Manganese
First electron affinity: no stable anion

Vanadium
First electron affinity: 51 kJ/mol

Cobalt
First electron affinity: 64 kJ/mol

Indium
First electron affinity: 37 kJ/mol

Oxygen
First electron affinity: 141 kJ/mol

Beryllium
First electron affinity: no stable anion

Neon
First electron affinity: no stable anion

Hydrogen
First electron affinity: 73 kJ/mol

Cerium
First electron affinity: 58 kJ/mol

Aluminum
First electron affinity: 42 kJ/mol